Computed values

When NiLa2Sb (space group No. 38) (keeping the Sc2NiSb lattice) is calculated with r2SCAN meta-GGA, the lowest ω_opt(Γ) (< 0 if imaginary) is 37.58 1/cm.
We ran r2SCAN meta-GGA on Ni5FeP (space group No. 123) and found that its net magnetic moment μ is 0.00 μB/atom.
We ran r2SCAN+rVV10 on B1 PbS and found that its orientation-averaged linear expansion coefficient α(300 K) is 22.0 ppm/K, its mode-averaged Grüneisen parameter ⟨γ⟩ at T = 300 K is 2.56, its thermal pressure coefficient at 300 K is 3.9 MPa/K, its relative volume increase due to zero-point motion is 0.47 % of volume, its equilibrium volume at 300 K is 26.76 Å^3/atom and its density at 300 K is 7.42 g/cm³. As measured, it has a linear thermal expansion coefficient of 20.3 10⁻⁶/K (300 K), a Grüneisen parameter of 2 (NaCl type), a volume of 25.98 Å³/atom (200 K, diffraction) and a density of 7.5 g/cm³ (300 K).
We ran r2SCAN meta-GGA on Tl2RhW3O12 (space group C2/m) and found that its magnetic polarization J is 0.043 T and its spin polarization at EF is -100 %.
We ran r2SCAN meta-GGA on Sr5Si2Sb (space group I4/mcm) and found that its number of interstitial electrons per formula unit is 0.34.
When Nb5Sb4 (space group No. 87) is calculated with PBEsol with spin–orbit coupling, the temperature coefficient of resistivity at 300 K is 0.37 % per K, the ρ(77 K) is 7.0 μΩ-cm, the lowest 8 nm nanowire resistivity among the three axes at 300 K is 57 μΩ-cm, the current-weighted electron mean free path at 300 K is 5.7 nm, the transport relaxation time τtr (Drude model, 300 K) is 14 fs and the electronic thermal conductivity κe at 300 K estimated using the Wiedemann-Franz law is 15 W/(m K).
We ran r2SCAN+rVV10 on GaSe on MgPSe3 and found that its interlayer binding energy is 11.80 meV/Å^2, its d_int is 3.608 angstrom and its interface dipole barrier is 0.017 eV.
We ran r2SCAN+rVV10 on VTc(110) [Pm-3m]/vanadium(110) [Im-3m] and found that its work per unit area to separate the interface into two free surfaces is 6.87 J/m2, its shortest interatomic distance across the interface is 2.56 angstrom and its ΔΦ (VTc relative to V) is -0.0831 eV.
We ran r2SCAN shifted to the HSE06 gap on LaCaBaSbO6 (space group No. 2) and found that its n(0) is 1.92, its high-frequency dielectric constant ε∞ is 3.67, its refractive index at 589 nm is 1.95, its double refraction at long wavelengths is 0.030, its Δn(589 nm) is 0.032 and its reciprocal dispersive power is 43.
When TiMg2O3 (space group No. 2) is calculated with r2SCAN meta-GGA, the net magnetic moment μ is 0.00 μB/atom.
When H4B2O4 (space group No. 14) is calculated with HSE06+D3, the mean atomic volume is 9.1 Å^3/atom. When it is measured, the volume is 8.98 Å³/atom (273 K, diffraction).
We ran r2SCAN with HSE06 band edges on a substitutional C impurity at the N site in Sr2PO3N (space group No. 62) (defect formation energy minimized over growth conditions) and found that its formation energy E_f of the defect with charge +1 for a Fermi level at the top of the valence band is 1.44 eV, its formation energy E_f of the defect with charge 0 for a Fermi level at the top of the valence band is 2.89 eV and its formation energy E_f of the defect with charge -1 for a Fermi level at the top of the valence band is 5.17 eV.
When ordered YGaGe0.5Si0.5 (space group No. 38) is calculated with r2SCAN meta-GGA, the magnitude of e²qQ/h at the Ge site is 42.4 MHz, the Ge NQR frequency ν_NQR (highest line) is 6.51 MHz, the zz component of the Si electric-field-gradient tensor in its principal axis system is 3.47 ×10²¹ V/m² and the EFG asymmetry parameter η at the Si site is 0.79.
When In3Ta4Zr2C3 (space group No. 15) is calculated with r2SCAN meta-GGA, the ⟨V_Bader⟩(Zr) is 13.7 Å^3, the ⟨V_Bader⟩(Ta) is 15.1 Å^3, the ⟨V_Bader⟩(In) is 23.7 Å^3 and the ⟨V_Bader⟩(C) is 12.2 Å^3.
When zircon-type VCeO4 is calculated with r2SCAN+U shifted to the HSE06 gap, the n(0) is 2.07, the high-frequency dielectric constant ε∞ is 4.28, the refractive index at 589 nm is 2.20, the double refraction at long wavelengths is 0.201, the Δn(589 nm) is 0.239 and the photon energy at which the direct absorption coefficient reaches 1 μm⁻¹ is 2.48 eV.
When Al2MgTe3Se (space group No. 1) is calculated with r2SCAN+rVV10 and r2SCAN (remark: signs depend on the cell's orientation), the piezoelectric matrix element d21 (strain-charge form) is -1.0 pC/N, the piezoelectric matrix element d22 (strain-charge form) is 1.1 pC/N, the piezoelectric matrix element d23 (strain-charge form) is 0.2 pC/N, the piezoelectric matrix element d24 (strain-charge form) is -0.9 pC/N, the piezoelectric matrix element d25 (strain-charge form) is -4.3 pC/N and the piezoelectric matrix element d26 (strain-charge form) is 0.1 pC/N.